δ1-molybdenum mononitride / r²SCAN / strongest Raman line: 506 cm-1
Zn$_2$CdMgS$_4$ [I$\bar{4}$2m, No. 121] / r²SCAN / strongest Raman line: 96 cm-1 / strongest Raman line percent of area: 24 / strongest Raman line efficiency: 41 ×10⁻⁹ per cm per sr / total Raman efficiency: 170 ×10⁻⁹ per cm per sr / mean electronic permittivity: 4.97
orthorhombic plumbous bromide / r2SCAN+rVV10 and r2SCAN / strongest Raman line: 111 cm-1 / strongest Raman line percent of area: 35 / strongest Raman line efficiency: 990 ×10⁻⁹ per cm per sr / total Raman efficiency: 2900 ×10⁻⁹ per cm per sr / mean electronic permittivity: 5.56
ZnInAlS4 [I-4] / r²SCAN / strongest Raman line: 216 cm-1 / strongest Raman line percent of area: 43 / strongest Raman line efficiency: 810 ×10⁻⁹ per cm per sr / total Raman efficiency: 1900 ×10⁻⁹ per cm per sr / mean electronic permittivity: 5.10
Ag$_2$Y$_2$Te$_3$S [Cm, No. 8] / r2SCAN+rVV10 and r2SCAN / strongest Raman line: 158 cm-1 / strongest Raman line percent of area: 19 / strongest Raman line efficiency: 1200 ×10⁻⁹ per cm per sr / total Raman efficiency: 6600 ×10⁻⁹ per cm per sr / mean electronic permittivity: 9.42
magnesium carbodiimide [R$\bar{3}$m, No. 166] / r²SCAN / strongest Raman line: 1355 cm-1 / strongest Raman line percent of area: 70 / strongest Raman line efficiency: 210 ×10⁻⁹ per cm per sr / total Raman efficiency: 300 ×10⁻⁹ per cm per sr / mean electronic permittivity: 3.21
Ga$_2$Zn$_3$Se$_6$ [R3, No. 146] / r²SCAN / strongest Raman line: 126 cm-1 / strongest Raman line percent of area: 42 / strongest Raman line efficiency: 1100 ×10⁻⁹ per cm per sr / total Raman efficiency: 2600 ×10⁻⁹ per cm per sr / mean electronic permittivity: 6.47
DyCl3 [Cmcm] / r2SCAN+rVV10 and r2SCAN / strongest Raman line: 261 cm-1 / strongest Raman line percent of area: 70 / strongest Raman line efficiency: 140 ×10⁻⁹ per cm per sr / total Raman efficiency: 210 ×10⁻⁹ per cm per sr / mean electronic permittivity: 3.59
NbTiLaO$_6$ [C2, No. 5] / r²SCAN / strongest Raman line: 620 cm-1 / strongest Raman line percent of area: 9 / strongest Raman line efficiency: 130 ×10⁻⁹ per cm per sr / total Raman efficiency: 1500 ×10⁻⁹ per cm per sr / mean electronic permittivity: 4.78
InGa2N3 [Cc] / r²SCAN / strongest Raman line: 593 cm-1 / strongest Raman line percent of area: 21 / strongest Raman line efficiency: 150 ×10⁻⁹ per cm per sr / total Raman efficiency: 750 ×10⁻⁹ per cm per sr / mean electronic permittivity: 6.37 [lab value: InGa2N3 (alloy, P63mc): electronic permittivity 5.48 (film, NIR-UV spectroscopic ellipsometry)]
zinc telluride [P6$_4$22, No. 181] / r2SCAN+rVV10 and r2SCAN / strongest Raman line: 57 cm-1 / strongest Raman line percent of area: 33 / strongest Raman line efficiency: 1700 ×10⁻⁹ per cm per sr / total Raman efficiency: 5000 ×10⁻⁹ per cm per sr / mean electronic permittivity: 10.86 [lab value: ZnTe (F-43m): electronic permittivity 7.28]
Y$_3$Si$_6$N$_{11}$ [P4bm, No. 100] / r²SCAN / strongest Raman line: 209 cm-1 / strongest Raman line percent of area: 26 / strongest Raman line efficiency: 120 ×10⁻⁹ per cm per sr / total Raman efficiency: 440 ×10⁻⁹ per cm per sr / mean electronic permittivity: 4.83
orthorhombic perovskite scandium orthoaluminate / r²SCAN / strongest Raman line: 242 cm-1 / strongest Raman line percent of area: 15 / strongest Raman line efficiency: 36 ×10⁻⁹ per cm per sr / total Raman efficiency: 250 ×10⁻⁹ per cm per sr / mean electronic permittivity: 4.11
ZnSrOSe [P6$_3$mc, No. 186] / r²SCAN / strongest Raman line: 167 cm-1 / strongest Raman line percent of area: 26 / strongest Raman line efficiency: 80 ×10⁻⁹ per cm per sr / total Raman efficiency: 300 ×10⁻⁹ per cm per sr / mean electronic permittivity: 4.80
antarcticite (CaCl$_2$·6H$_2$O) / r2SCAN+rVV10 and r2SCAN / strongest Raman line: 3576 cm-1 / strongest Raman line percent of area: 37 / strongest Raman line efficiency: 140 ×10⁻⁹ per cm per sr / total Raman efficiency: 370 ×10⁻⁹ per cm per sr / mean electronic permittivity: 2.44
cadmium monosulfide [R3m, No. 160] / r2SCAN+rVV10 and r2SCAN / strongest Raman line: 247 cm-1 / strongest Raman line percent of area: 32 / strongest Raman line efficiency: 48 ×10⁻⁹ per cm per sr / total Raman efficiency: 150 ×10⁻⁹ per cm per sr / mean electronic permittivity: 5.42 [lab value: CdS (P63mc): electronic permittivity 5.27 (298 K)]
HgCd2S3 [Cmc21] / r2SCAN+rVV10 and r2SCAN / strongest Raman line: 209 cm-1 / strongest Raman line percent of area: 25 / strongest Raman line efficiency: 200 ×10⁻⁹ per cm per sr / total Raman efficiency: 790 ×10⁻⁹ per cm per sr / mean electronic permittivity: 6.33
Al$_2$Sr$_5$F$_{16}$ [Ccce, No. 68] / r²SCAN / strongest Raman line: 573 cm-1 / strongest Raman line percent of area: 16 / strongest Raman line efficiency: 3.6 ×10⁻⁹ per cm per sr / total Raman efficiency: 23 ×10⁻⁹ per cm per sr / mean electronic permittivity: 2.09
GaPOS$_3$ [P1, No. 1] / r²SCAN / strongest Raman line: 291 cm-1 / strongest Raman line percent of area: 32 / strongest Raman line efficiency: 720 ×10⁻⁹ per cm per sr / total Raman efficiency: 2200 ×10⁻⁹ per cm per sr / mean electronic permittivity: 4.41
rhombohedral BaTiO3 [R3m] / r²SCAN / strongest Raman line: 303 cm-1 / strongest Raman line percent of area: 41 / strongest Raman line efficiency: 2400 ×10⁻⁹ per cm per sr / total Raman efficiency: 5800 ×10⁻⁹ per cm per sr / mean electronic permittivity: 5.25 [lab value: BaTiO3 (P4mm): electronic permittivity 5.76 (square of refractive index)]
SnP$_2$Se$_3$S$_3$ [R3, No. 146] / r2SCAN+rVV10 and r2SCAN / strongest Raman line: 188 cm-1 / strongest Raman line percent of area: 35 / strongest Raman line efficiency: 11000 ×10⁻⁹ per cm per sr / total Raman efficiency: 31000 ×10⁻⁹ per cm per sr / mean electronic permittivity: 7.41
HfSr$_6$O$_8$ [Fm$\bar{3}$m, No. 225] / r²SCAN / strongest Raman line: 329 cm-1 / strongest Raman line percent of area: 67 / strongest Raman line efficiency: 16 ×10⁻⁹ per cm per sr / total Raman efficiency: 24 ×10⁻⁹ per cm per sr / mean electronic permittivity: 3.36
Zn4P6N12Te [I-43m] / r²SCAN / strongest Raman line: 717 cm-1 / strongest Raman line percent of area: 51 / strongest Raman line efficiency: 67 ×10⁻⁹ per cm per sr / total Raman efficiency: 130 ×10⁻⁹ per cm per sr / mean electronic permittivity: 4.44
Ag$_2$BaS$_2$ [P$\bar{3}$m1, No. 164] / r²SCAN / strongest Raman line: 52 cm-1 / strongest Raman line percent of area: 59 / strongest Raman line efficiency: 2500 ×10⁻⁹ per cm per sr / total Raman efficiency: 4200 ×10⁻⁹ per cm per sr / mean electronic permittivity: 6.42